Simulation summary

With hybrid DFT (HSE06), we obtain for Sc2Zr4O2Se9 (C2/m) a theoretical least direct gap of 1.40 eV.

Calculations on Li₂CoIO₆ (P1̄, No. 2) with r2SCAN+U yield a density of 4.98 g/cm³ and an energy above competing phases of 62 meV/atom.

With DFT (r2SCAN), we obtain for Ba₂BC₂N₂(CN) (Cm, No. 8) a volume of 19.1 Å³ per atom.

Calculations on Na2HfPtSb2 (P-4m2) with r2SCAN+rVV10 yield a density of 7.65 g/cm³, a cohesive energy of 4.07 eV/atom and a states at Fermi level of 0.03 per eV per atom.

Calculations on CdZnSSe (P3m1, No. 156) with DFT-PBEsol yield a lowest optical phonon at the zone centre (negative if imaginary) of 46.47 cm⁻¹, a mean lattice thermal conductivity at 300 K of 10.00 W/(m K), a lattice thermal conductivity across the c axis at 300 K of 10.24 W/(m K), a lattice thermal conductivity along the c axis at 300 K of 9.536 W/(m K) and a mean lattice thermal conductivity at 300 K with a single isotope of each element of 10.38 W/(m K).

Calculations on CsInSBr₂ (Pnma, No. 62) with r2SCAN+rVV10 yield a formation energy of -1.36 eV per atom.

Calculations on an ultrathin sheet of CoNbS₄ with hybrid DFT (HSE06) yield a theoretical band gap of 1.20 eV.

Calculations on InAl₂P₂As (P3m1, No. 156) with hybrid DFT (HSE06) yield a theoretical smallest direct gap of 1.923 eV.

Calculations on W₃MoTe₈ (P6̄m2, No. 187) with r2SCAN+D4 yield a formation energy of -0.14 eV per atom.

Calculations on TiRhSi (P6̄2m, No. 189) with DFT (r2SCAN) yield a magnetic moment of 0.00 μB per atom.

With PBEsol with the coupling to phonons, we obtain for Mg₂TlPb (Fm3̄m, No. 225) a Sommerfeld coefficient γ of 7.20 mJ/(mol K²).

Experimentally, BaSe (NaCl structure, Fm-3m) at ambient pressure has a smallest direct gap of 3.66 eV (2 K, at X). Calculations on rock-salt barium selenide (under 4 GPa) with DFT-PBEsol yield a theoretical smallest direct gap of 1.775 eV.

With DFT (r2SCAN), we obtain for Cs₃CoS₃ (C2/c, No. 15) a lead of parallel spins over the best other order of -8 meV per magnetic atom.

With DFT (r2SCAN), we obtain for SrI2 (Pnma) a bulk modulus of 16 GPa.

With r2SCAN+D3(BJ), we obtain for an ultrathin sheet of Bi₂InSbS₆ (remark: doubtful) an ionization energy of 6.06 eV.

Calculations on tantalum dioxide (I4₁/amd, No. 141) with DFT (r2SCAN) yield a least plasma energy over polarisations of 2.26 eV, a share of sunlight that a flat surface absorbs of 36 %, a plasmonic quality −ε1/ε2 at 633 nm of 0.00, a reflectance at 633 nm of 69 %, a transmittance of daylight through a film 10 nm thick of 69 % and a contrast of the reflectance between polarisations at 633 nm of 51 points.

Measurements on ZnSnP2 (I-42d) find a band gap of 1.45 eV (298 K). Calculations on chalcopyrite ZnSnP2 (I-42d) with hybrid DFT (HSE06) yield a theoretical band gap of 1.73 eV.

Calculations on ScAlN₂ (Cm, No. 8) (uniaxial strain ε = -1.5% along [001]) with PET-OMat-S (machine-learned potential) yield an energy relative to the unstrained cell of 0.447 meV/atom and a uniaxial stress, positive in tension of -0.712 GPa.

Calculations on Li₂AuN₃ (R3̄m, No. 166) with DFT (r2SCAN) yield a density of 6.36 g/cm³, a cohesive energy of 3.79 eV/atom and a states at Fermi level of 0.277 per eV per atom.

Calculations on Ti2PtAl (I4/mmm) with DFT-PBE yield a density of states within about 0.2 eV of the Fermi level of 1.189 states/eV per atom and a mean Fermi velocity of 3.377 10⁵ m/s.

With DFT-PBEsol, we obtain for La₂NiZnO₆ (R3̄, No. 148) (remark: doubtful) a static dielectric constant of 28.0.

Calculations on K₃InBr₂Cl₂ (Cmmm, No. 65) with r2SCAN+rVV10 yield a volume of 33.1 Å³ per atom.

Calculations on Ba₂ZnP₂ (Ibam, No. 72) with hybrid DFT (HSE06) yield a theoretical least direct gap of 1.42 eV.

With r2SCAN+rVV10, for the best-conducting or the mean polarisation, we obtain for LiIn₃ (Pm3̄m, No. 221) an energy of the lowest plasmon for the best-conducting or the mean polarisation of 11.41 eV.

In the lab, BaCu2S2 (Pnma) shows a volume of 19.67 Å³/atom (diffraction). With PW91, we obtain for BaCu2S2 (I4/mmm) a volume of 19.6 Å³ per atom.

Calculations on CdSb₂TiS₆ (R3, No. 146) with DFT-PBEsol yield a lattice constant a of 6.663 Å and a lattice constant c of 17.28 Å.

With DFT (r2SCAN), we obtain for Li₂MoNF₅ (P1, No. 1) a volume of 12.8 Å³ per atom.

With DFT (r2SCAN), we obtain for BaLa₂O₄ (Fd3̄m, No. 227) a theoretical least direct gap of 3.95 eV.

Calculations on NaRh₂AgBi₂ (P3̄m1, No. 164) with r2SCAN+rVV10 yield a density of 9.75 g/cm³, an energy above competing phases of 74 meV/atom, a cohesive energy of 3.66 eV/atom and a states at Fermi level of 0.39 per eV per atom.

Calculations on an ultrathin sheet of Sn₂S₃Se (C2/m, No. 12) (number of layers: 2) with PET-MAD-S 1.6+D3(BJ) (machine-learned potential) yield a cleavage energy of 0.33 J/m².

Calculations on cubic perovskite CsHgF₃ (under 2.5 GPa) with DFT-PBEsol yield a lowest optical phonon at the zone centre (negative if imaginary) of 60.34 cm⁻¹.

Calculations on an ultrathin sheet of indium monotelluride with revPBE+D3(BJ) yield an ionization energy of 4.99 eV.